DFT results

compound	symmetry	case	theory	remark	result	experiment
CsRb5Te3	Pnma	-	HSEsol	-	ΔEf -1.12 eV/atom	-
BeCd2ZnS4	R3m	-2.4% uniaxial strain along [11-20]	r2SCAN	without LO-TO splitting	highest optical phonon frequency at Γ 610 cm-1	-
HfGe3O8	P2/m, monoclinic	-	r2SCAN+D3(BJ)	-	ΔEf -2.29 eV/atom	-
MgO	-	Mg vacancy paired with a Mg vacancy	HSE06	the host may rearrange around v_Mg–v_Mg(+1); a lower state of v_Mg–v_Mg(+1) may be missing; shallow levels aren't counted	highest stable charge state 1 e	-
InLaS3	Pnma, orthorhombic	holes in the valence band	HSE06 + SOC	-	thermoelectric power (TEP) at 300 K with doping of 1e+18 per cubic centimetre 628 μV K⁻¹; thermoelectric power (TEP) at 300 K with doping of 1e+19 per cubic centimetre 430 μV K⁻¹; thermoelectric power (TEP) at 300 K with doping of 1e+20 per cubic centimetre 236 μV K⁻¹; thermoelectric power (TEP) at 300 K with doping of 1e+21 per cubic centimetre 72 μV K⁻¹	-
VAgO3	R-3, rhombohedral	at 300 kelvin	r2SCAN	-	ω at 50% κph accumulation 51 cm-1; ω at 90% κph accumulation 285 cm-1	-
a-Te71Ge18S11	-	-	r2SCAN+rVV10	a learned potential made the glass	dens. 5.189 g/cc; tensile modulus 19.7 GPa; mean number of nearest neighbours 2.49; average bond length 2.651 Å; energy of formation 0.0310 eV/atom	-
InSb4Te7	P-3m1	-	r2SCAN+rVV10	-	magnetic moment per atom 0.00 μ_B/atom	-
GaIn3B2Sb6	P3m1, trigonal	-	PET-OMat-S+D3(BJ) (machine-learned potential)	-	softest optical mode frequency at q = 0 (negative if unstable) 12.41 cm-1	-
NiGe2P3	Imm2, orthorhombic	-	r2SCAN	-	imaginary part of the dielectric constant due to interband transitions at 0.5 eV 27; imaginary part of the dielectric constant due to interband transitions at 0.75 eV 28; imaginary part of the dielectric constant due to interband transitions at 1 eV 10; imaginary part of the dielectric constant due to interband transitions at 1.25 eV 4.2; imaginary part of the dielectric constant due to interband transitions at 1.5 eV 6.9; imaginary part of the dielectric constant due to interband transitions at 2 eV 11	-
AlGaIrRh	P4mm, tetragonal	-	r2SCAN	-	real part of the dielectric function at 633 nm 4.1; imaginary part of the dielectric function at 633 nm 15	-
Ca3Ir2Ge4	C2/m	-	r2SCAN	-	ΔEf -0.71 eV/atom	-
KLiAgF6	C2	-	r2SCAN	-	effective electron mass at 2° to the [101] direction 22 m₀; electron effective mass along b 25 m₀	-
GeTe(111) [Fm-3m]/CaTiSiO5(100) [P21/c] stack	-	-	r2SCAN+rVV10 with HSE06 band edges	-	valence-band offset (GeTe minus CaTiSiO5) 4.17 eV; conduction-band offset (GeTe minus CaTiSiO5) -0.282 eV	-
CaCrFeP2	I-4m2	-	r2SCAN	-	Bader volume averaged over Ca sites 13.4 Å^3; Bader volume averaged over Cr sites 11.5 Å^3; Bader volume averaged over Fe sites 12.6 Å^3; Bader volume averaged over P sites 22.4 Å^3	-
Zn2NaRbP2	P-3m1, trigonal	-	PET-OMat-S (machine-learned potential)	-	bulk elastic modulus 39 GPa	-
CdS(100) [F-43m]/LaN(100) [Fm-3m] interface	-	-	r2SCAN+rVV10	-	work of separation W_sep 1.02 J m⁻²; d_min (film–substrate) 2.20 Å; dipole-induced potential shift at the interface 1.55 eV	-
Ga2CuAsTe2	I-4m2, tetragonal	vanadium replacing Cu, in the growth limit that most favours this defect	r2SCAN+rVV10 with HSE06 band edges	further charges may be stable	E_f(q = +2, EF = E_VBM) 1.10 eV; E_f(q = +1, EF = E_VBM) 1.01 eV	-
ZnNi6La12	Im-3, cubic	-	r2SCAN	-	free-carrier plasma energy without interband screening 2.20 eV; first (lowest) plasmon energy 10.76 eV; localized surface plasmon resonance quality factor −ε1/ε2 at 633 nm 0.46; solar absorptance αs (opaque) 36 %; luminous transmittance of a 10 nm thick film 27 %; avg. Im ε_inter for λ from 800 to 2500 nm 53	-
Pb3TeSe2	C2/c, monoclinic	-	r2SCAN+rVV10	-	calculated energy gap 0.68 eV	-
Cu2Li2Br5	P-1, triclinic	-	r2SCAN+rVV10	-	effective mass of electrons in the layer plane 7.6 m₀; electron density-of-states effective mass 5.2 m₀; Nc at 300 K 3e+20 per cm³; gap to the next-higher conduction band in the same spin channel 3.50 eV; mh* 3.2 m₀; in-plane effective mass of holes 2.9 m₀	-
In2Te3	I41md	Te vacancy, site 8b at 0 0.24 0.23	r2SCAN+rVV10 with HSE06 band edges	-	transition level ε(2+/0) measured from the VBM 0.23 eV; transition level ε(2+/0) measured down from the CBM 1.69 eV; transition level ε(0/−) measured from the VBM 1.24 eV; transition level ε(0/−) measured down from the CBM 0.67 eV; transition level ε(−/2−) measured from the VBM 1.33 eV; transition level ε(−/2−) measured down from the CBM 0.59 eV	-
Ag2Y	I4/mmm, tetragonal	-	PET-MAD (a learned potential that was trained on r2SCAN), at its own relaxed structure and not DFT's	-	ΔEf -0.31 eV/atom	formation enthalpy = -79.8 kJ/mol, or -0.2757 eV/atom (high-temperature direct synthesis calorimetry)
InScAg2O4	P-3m1, trigonal	In vacancy, in equilibrium with the host's decomposition products	r2SCAN with HSE06 band edges	further charges may be stable	E_f(q = +1, EF = E_VBM) 6.17 eV; E_f(q = -2, EF = E_VBM) 6.74 eV; E_f(q = -3, EF = E_VBM) 8.04 eV	-
Nb5Ti	Cmmm, orthorhombic	-	r2SCAN	-	density of states at the Fermi energy 1.63 per eV per atom	-
ordered In0.5Al0.5Sb	P-4m2, tetragonal	-	r2SCAN	-	lattice parameter a 4.501 Å; c-axis lattice parameter 6.361 Å; crystallographic density Dx 4.965 g/cc; mean NN distance 2.726 Å; minimum In–neighbor distance d_min 2.819 Å	-
YPu3O8	R-3m	-	r2SCAN	-	elongation ratio of the Wulff shape 1.09; particle flatness (Wulff model) 1; fractional area of the dominant set of symmetry-equivalent faces on the Wulff polyhedron 79 %; weighted surface energy of the Wulff shape 0.87 J m⁻²; sphericity of the equilibrium crystal shape 0.84	-
OsCsF6	R-3, rhombohedral	under uniaxial strain of -3% in the [1-100] direction	HSE06	-	softest optical mode frequency at q = 0 (negative if unstable) 38.40 cm-1	-
Sc6Si2Se3S	C2/m	-	r2SCAN	-	imaginary part of the dielectric constant due to interband transitions at 0.5 eV 8.0; imaginary part of the dielectric constant due to interband transitions at 0.75 eV 5.7; imaginary part of the dielectric constant due to interband transitions at 1 eV 6.4; imaginary part of the dielectric constant due to interband transitions at 1.25 eV 9.4; imaginary part of the dielectric constant due to interband transitions at 1.5 eV 11; imaginary part of the dielectric constant due to interband transitions at 2 eV 12	-
half-Heusler NiYSb	-	interstitial H, in the growth limit that most favours this defect	r2SCAN with HSE06 band edges	further charges may be stable	formation energy with the Fermi level at midgap 1.45 eV	-
Cu4ScLa	Cmmm, orthorhombic	Ni replacing Cu, 1-in-16 replacement	PBEsol	-	energy of substitution -0.24 eV	-
Cu2O(110) [Pn-3m]/RbPrSe2(10-14) [R-3m] interface	-	-	r2SCAN+rVV10	-	work of separation W_sep 1.22 J m⁻²; d_min (film–substrate) 2.20 Å; dipole-induced potential shift at the interface 0.54 eV	-